DFT results

- Cl5 Fe1 W1 [C2/c, No. 15]: r2SCAN+U+rVV10 rigidity modulus 8.7 GPa, Young's modulus 22.8 GPa, Poisson ratio (ν) 0.32, crystal density 4.25 g/cm3, modulus of hydrostatic compression 19.6 GPa, A^U 2.5
- Ca5 In2 Sb6 [Pbam, No. 55], at T = 300 K: r2SCAN+rVV10 lattice thermal conductivity along the a axis 1.1 W/(m K), LTC along the b-axis 1.1 W/(m K), c-axis lattice thermal conductivity 2.0 W/(m K) [experimental value: thermal conductivity 1.1 W/(m K) (polycrystal, 320 K, less the electrons' part)]